Simulation summary

| Formula | Symmetry | Case | experimental value | Theory | Remark | Result |
|---|---|---|---|---|---|---|
| tetragonal Pd$_{3}$InAl$_{2}$ | P4/mmm | - | - | r2SCAN | metallic, and in good metals electrons carry most of the heat | ratio of bulk modulus to shear modulus 2.88; P-wave velocity V$_{P}$ 5.01 km/s; S-wave velocity V$_{S}$ 2.44 km/s; average speed of sound 2.74 km/s; Debye temperature (Θ$_{D}$) 329 K; κ$_{L}$,min 0.89 W/m-K |
| EuBi2S4 | Pnma | (001) surface, ending in S over BiS | - | r2SCAN | - | surface formation energy 0.46 J/m² |
| cubic Co$_{3}$Si | Pm$\bar{3}$m | without spin polarization | Co3Si (phase not stated): band gap = 0 eV (metallic, no gap) | PBEsol | - | calculated E$_{g}$ 0.00 eV |
| orthorhombic VRh | Pmma | - | - | PET-OMat-S (machine-learned potential) | - | ΔE$_{f}$ -0.35 eV/atom |
| orthorhombic BaSn$_{2}$Te$_{3}$ | Pmc2$_{1}$ | 119Sn Mössbauer resonance | - | r2SCAN+rVV10 | - | average Mössbauer isomer shift (IS) referenced to CaSnO$_{3}$ or SnO$_{2}$ 3.38 mm/s |
| monoclinic Li$_{2}$AuCd$_{2}$ | C2/m | - | - | r2SCAN | - | nearest-neighbour bond length d(Li–Au) 2.78 Å; nearest-neighbour bond length d(Au–Cd) 2.83 Å |
| TaAlSi | P3212 | (0001) surface, 13.5 Å film | - | rev-vdW-DF2 | - | workfunction 4.14 eV |
| Co21Ge2C6 | Fm-3m | - | - | PBEsol | - | volume per atom 9.1 Å³/atom |
| monoclinic MgZn$_{2}$S$_{3}$ | Cm | - | - | PBEsol | doubtful: it relaxed to a cell whose proportions differ from the given one's by over 8% | calculated width of the largest electronic gap close to E$_{F}$ 2.431 eV; calculated HOMO-LUMO gap 2.431 eV |
| orthorhombic BaSi$_{2}$ (001) | Pnma | Ba termination above 2 Si, from the bulk band edges | BaSi2 (Pnma): surface electron affinity = 3.2 eV (film) | HSE06 | - | conduction band minimum below the vacuum level 1.94 eV |
| monoclinic UTe4Cl6 | C2/m | - | - | r2SCAN+rVV10 | - | U-projected spin moment magnitude from a calculation with spin-orbit coupling 1.56 Bohr magnetons; net spin moment with SOC 1.86 μB per formula unit |
| BaGeSiS4 | P21/m | Si on Ge's site | - | HSE06 | further charges may be stable | transition level ε(2+/0) measured from the VBM 1.19 eV; transition level ε(2+/0) measured down from the CBM 2.21 eV |
| Ba3As2O6 | P-1 | - | - | r2SCAN | - | O 2p electron count per atom (filled states) 5.2; mean energy of the filled oxygen 2p states measured from the valence band edge -2.61 eV |
| La3Co3Ni3As5P | P1 | middle pair | - | HSE06 | - | DOS near E$_{F}$ (about ±0.4 eV) 0.356 states/eV per atom |
| Al2O2(O2) | P-1 | - | - | r2SCAN | - | ΔE$_{f}$ -2.50 eV/atom |
| monoclinic ScCl$_{5}$ | P2/m | - | - | r2SCAN+rVV10 | - | volume per atom 27.4 Å³/atom |